Calculated properties

r²SCAN+U run on Mo9O25 (space group Pc, #7) finished: electron effective mass along a = 1.1 m_0, effective mass of electrons along the crystallographic b axis = 1.6 m_0, conduction-band effective mass normal to the (001) plane = 25 m_0
r²SCAN+rVV10 run on orthorhombic NbB(010)/hexagonal CdS(10-10) interface (remark: this method failed a lab check: work of separation) finished: separation work = 2.05 J/m^2
r2SCAN meta-GGA run on SrRuF6 (space group P-1) finished: magnitude of CQ(Ru) = 248 MHz, frequency of the uppermost Ru NQR line = 74.3 MHz
r2SCAN meta-GGA run on SrAu6Zn (space group P4/mmm) finished: abs. cross section per particle volume (small sphere in water, 400–700 nm) = 31 μm²/μm³, abs. cross section per particle volume (small sphere in water, 700–1350 nm) = 3.5 μm²/μm³
r2SCAN meta-GGA run on Mg2Zn11 (space group Pm-3) finished: average volume per atom = 15.2 Å3/atom [experimental value: volume 16.04 Å³/atom (diffraction)]
r2SCAN meta-GGA run on SnGeO3 (space group C2/c, #15), at 300 K finished: lattice thermal conductivity = 2.9 W m-1 K-1, isotopically pure lattice thermal conductivity = 2.9 W m-1 K-1, κL at 100 nm grain size = 2.3 W m-1 K-1, phonon thermal diffusivity Dph = 1.3 mm²/s, isochoric heat capacity per unit volume = 2.22 MJ/(m³ K), heat-capacity-weighted anharmonic linewidth-to-frequency ratio in percent = 4.6
r2SCAN meta-GGA run on SrMnRhGe2 (space group I-4m2, #119), (103) surface plane, top layer Mn, then Ge finished: E_vac − EF = 3.39 eV
r2SCAN meta-GGA run on Ta2MoCo (space group P4/mmm) finished: bare conduction-electron plasma energy Ep = 4.58 eV, lowest plasmon energy = 21.92 eV, solar absorptance αs (opaque) = 42 %, visible light transmittance of a 10 nm film = 15 %, spectral width of the hyperbolic regime = 0.00 eV, average interband ε₂ between 800 and 2500 nm = 28
HSE06 hybrid DFT run on KLa(CO3)2 (space group C2/c, #15) finished: calculated band gap Eg = 6.21 eV
DFT (PBEsol) run on ScGa2Cu3O6 (space group C2/m) (remark: doubtful: it relaxed to a cell whose proportions differ from the given one's by over 8%) finished: E_form = -1.72 eV atom⁻¹
HSEsol run on CrAsSe4 (space group C2/m), spins parallel finished: net magnetization = 0.35 Bohr magnetons per atom
r2SCAN meta-GGA run on ScAg8Zn4 (space group I4/mmm, #139) finished: ρλ product along the least favorable axis = 12.3 ×10⁻¹⁶ Ω m²
MACE-MPA-0 (machine-learned potential) run on Nb4MoN5 (space group Amm2, #38) finished: minimum optical phonon frequency ω_min at the Γ point (imaginary modes negative) = 147.7 cm^-1
r²SCAN+rVV10 run on HfTaSe (space group P4/nmm) finished: compression modulus = 79 GPa
HSE06+D3(BJ) run on C4H8N10O8 (space group P-1, #2) (remark: doubtful) finished: hole effective mass (harmonic mean over directions) = 6.624 m_0
r2SCAN meta-GGA run on CaPd2Sb2 (space group P4/nmm, #129) finished: ρλ product along the least favorable axis = 24.3 ×10⁻¹⁶ Ω m²